| Formula | Space group | Functional | Result | experiment |
|---|---|---|---|---|
| Ag2GeP2 | I-42d, #122 | DFT-r2SCAN | shear modulus 36.6 GPa; Young's modulus (Y) 96.0 GPa; Poisson's ratio 0.31; D_calc 6.05 g/cm^3; modulus of hydrostatic compression 85.3 GPa; universal anisotropy 0.35 | - |
| Ag2RbAsS4 | I222, #23 | r2SCAN+rVV10 | shear modulus 12 GPa; Young's modulus (Y) 31 GPa | - |
| RhPt3 | Pm-3m | DFT-r2SCAN | shear modulus 84.5 GPa; Young's modulus (Y) 227 GPa; Poisson's ratio 0.34; D_calc 19.1 g/cm^3; modulus of hydrostatic compression 238 GPa; universal anisotropy 0.43 | RhPt3 (alloy, Fm-3m): Young's modulus 201.3 GPa (compiled from Darling) |
| ordered PaSe0.8S0.2 | R-3m, #166 | DFT-r2SCAN | shear modulus 38 GPa; Young's modulus (Y) 101 GPa | - |
| MnBe3 | P63/mmc | DFT-r2SCAN | shear modulus 63 GPa; Young's modulus (Y) 161 GPa | - |
| AuAgLa2Si2 | P-6m2, #187 | DFT-r2SCAN | shear modulus 44.8 GPa; Young's modulus (Y) 115 GPa; Poisson's ratio 0.28; D_calc 7.51 g/cm^3; modulus of hydrostatic compression 84.9 GPa; universal anisotropy 0.32 | - |
| perovskite calcium zirconium sulfide | Pnma, #62 | DFT-r2SCAN | shear modulus 40.8 GPa; Young's modulus (Y) 104 GPa; Poisson's ratio 0.27; D_calc 3.39 g/cm^3; modulus of hydrostatic compression 73.5 GPa; universal anisotropy 0.43 | - |
| ordered Zr1.5Ti0.5CSe | P3m1, #156 | DFT-r2SCAN | shear modulus 112 GPa; Young's modulus (Y) 273 GPa; Poisson's ratio 0.22; D_calc 6.64 g/cm^3; modulus of hydrostatic compression 160 GPa; universal anisotropy 0.08 | - |
| ZnRh2W | P4/mmm, #123 | DFT-r2SCAN | shear modulus 120 GPa; Young's modulus (Y) 309 GPa | - |
| Pt2Pd2IrFe2 | C2/m, #12 | DFT-r2SCAN | shear modulus 80.7 GPa; Young's modulus (Y) 216 GPa; Poisson's ratio 0.34; D_calc 15 g/cm^3; modulus of hydrostatic compression 218 GPa; universal anisotropy 0.94 | - |
| ordered GeSe0.75S0.25 | P-1, #2 | r2SCAN+rVV10 | shear modulus 20.9 GPa; Young's modulus (Y) 50.6 GPa; Poisson's ratio 0.21; D_calc 5.04 g/cm^3; modulus of hydrostatic compression 25.8 GPa; universal anisotropy 1.6 | - |
| HfSc | P-6m2, #187 | DFT-r2SCAN | shear modulus 51 GPa; Young's modulus (Y) 127 GPa | - |